First-principles data

Within GGA-PBEsol, tetragonal ordered Cd0.4Zn0.6S [I-4m2] is found to have a lowest optical phonon frequency at Γ (imaginary shown as negative) of 46.13 1/cm, a mean electronic dielectric constant ε∞ of 6.252, a directionally averaged long-wavelength refractive index of 2.501 and a ne − no of 0.016. orthorhombic Ca4LiSc3 [Cmmm] was studied in r²SCAN, where its cell volume per atom equals 32.1 Å³ per atom. monoclinic Ca2Ir2Sb [C2/c] was studied in r²SCAN (remark: metallic, and in good metals electrons carry most of the heat), where its bulk-to-shear modulus ratio equals 2.24, its longitudinal elastic wave velocity (vl) equals 4.05 km s⁻¹, its transverse wave speed cT equals 2.14 km s⁻¹, its average speed of sound equals 2.39 km s⁻¹, its T_Debye equals 254 K and its minimum lattice thermal conductivity κ_min equals 0.59 W/mK. triclinic B2FeO4 [P-1] was studied in r2SCAN+U, where its net magnetic moment μ equals 0.00 μB per atom. Carbon substituting for oxygen (C_O) in Rh2O3(II)-type indium oxide (Wyckoff position 8d at (0.15, 0.39, 0.4)) was studied in HSE (remark: further charges may be stable), where its transition level ε(3+/4+) measured from the VBM equals 2.25 eV, its transition level ε(3+/4+) measured down from the CBM equals 0.22 eV, its transition level ε(2+/3+) measured from the VBM equals 2.35 eV, its transition level ε(2+/3+) measured down from the CBM equals 0.12 eV, its transition level ε(+/2+) measured from the VBM equals 2.42 eV and its transition level ε(+/2+) measured down from the CBM equals 0.06 eV. Within HSE, FrTaB2O6 [Pmn21] is found to have a calculated Eg^dir of 5.26 eV, a calculated fundamental gap including spin–orbit effects of 4.92 eV and a calculated minimum vertical band gap in the presence of SOC of 5.18 eV. Within GGA-PBEsol, YPdTl [P-62m] is found to have a DOS within ~0.2 eV of EF of 0.678 states/eV per atom. orthorhombic Al5CaPdRh [Imm2] was studied in r²SCAN, where its Vzz(Ca) equals 3.24 ×10²¹ V/m², its asymmetry parameter η of the Ca EFG tensor equals 0.22, its Ca quadrupolar coupling magnitude equals 3.20 MHz, its Ca NQR frequency ν_NQR (highest line) equals 0.681 MHz, its Vzz(Rh) equals 3.32 ×10²¹ V/m² and its asymmetry parameter η of the Rh EFG tensor equals 0.28. Ca2MgSbBi [Cmc21] was studied in GGA-PBEsol, where its formation energy per atom equals -0.84 eV atom⁻¹. Fe8Al [I4/mmm] was studied in r²SCAN, where its mass density equals 7.32 g/cc. rhombohedral NaO12P3Sn2 [R-3] was studied in r²SCAN, where its position of the strongest infrared absorption band equals 1072 1/cm, its intensity of the strongest IR band equals 3365 km/mol, its infrared intensity sum equals 13959 km/mol and its highest longitudinal-optic (LO) polar mode frequency equals 1262 1/cm. Within r2SCAN, against HSE06's band edges, lead substituting for bismuth (Pb_Bi) in rhombohedral Bi3LuO6 [R-3] is found to have a donor level below the CBM of 2.44 eV, a deepest defect level measured from the nearest band edge of 1.01 eV, an acceptor level above the VBM of 1.01 eV, a classical barrier for nonradiative carrier capture of 0.84 eV and a peak position of the acceptor luminescence band of 1.76 eV. Ca2Gd2NiMnO8 [Cm] was studied in r2SCAN+U shifted to the HSE06 gap, where its refractive index n (λ → ∞) equals 2.19, its ε∞ equals 4.81, its refractive index at a wavelength of 589 nm equals 2.31, its long-wavelength refractive-index anisotropy equals 0.086, its birefringence at 589 nm equals 0.153 and its Abbe value equals 11. CaCuP [P63/mmc] was studied in r²SCAN, where its centroid of the Ca-projected phonon DOS equals 178 1/cm, its centroid of the Cu-projected phonon DOS equals 151 1/cm and its centroid of the P-projected phonon DOS equals 255 1/cm. rhombohedral RBBF [R32] was studied in G0W0 with the Bethe-Salpeter equation (from r2SCAN), where its calculated optical band gap (G0W0-BSE) equals 8.60 eV, its G0W0-BSE energy of the first direct exciton equals 8.62 eV and its calculated excitonic binding energy entering the optical bandgap equals 1.29 eV. In experiments on RbBe2(BO3)F2 (R32), the optical gap is 8.18 eV (UV absorption edge). Within SOGGA, the tetragonal Pd2ScTi (110) surface [P4/mmm] (film 6.7 angstroms in thickness) is found to have a DOS within ~0.2 eV of EF of 0.918 states/eV per atom. Within r²SCAN, the (101) surface of BaLaGaO4 [P212121] is found to have an E_surf of 1.01 J/m². tetragonal lanthanum niobate ((001) biaxial strain, ε = +0.8%) was studied in GGA-PBEsol, where its lowest optical phonon frequency at Γ (imaginary shown as negative) equals 85.05 1/cm, its mean electronic dielectric constant ε∞ equals 4.756, its directionally averaged long-wavelength refractive index equals 2.181 and its ne − no equals -0.056. In experiments on unstrained LaNbO4 (C2/c), the refractive index is 2.105 (at 589 nm, middle principal value). Within r²SCAN, hexagonal chromium dinitride [P-6m2] is found to have an E_above_hull of 254 meV/atom, a cohesive energy of 4.68 eV atom⁻¹ and a mass density of 5.69 g/cc. Within HSE, rhombohedral AsCZr2 [R3m] (keeping the Ti2CAs lattice) is found to have a calculated band gap Eg of 0.00 eV. Within r²SCAN, orthorhombic LaPd3Rh2 [Cmmm] is found to have a Vzz(La) of 9.02 ×10²¹ V/m², an asymmetry parameter η of the La EFG tensor of 0.21, a La quadrupolar coupling magnitude of 44.9 MHz, a La NQR frequency ν_NQR (highest line) of 9.59 MHz, a Vzz(Rh) of -2.50 ×10²¹ V/m² and an asymmetry parameter η of the Rh EFG tensor of 0.82. orthorhombic Co2Sc2Ta [Cmmm] was studied in r²SCAN, where its DOS within ~0.2 eV of EF equals 1.045 states/eV per atom. the hexagonal Al3CuSi2Zr3 (10-10) surface [P-62m] (film 17.4 angstroms in thickness) was studied in GGA-PBEsol, where its work function φ equals 3.65 eV. tetragonal AgCa2Ge3Zn4 [P-4m2] was studied in r²SCAN, where its color coordinate L* equals 75, its redness (a*) equals -1, its yellowness (b*) equals -4 and its CIELAB chroma C* equals 5.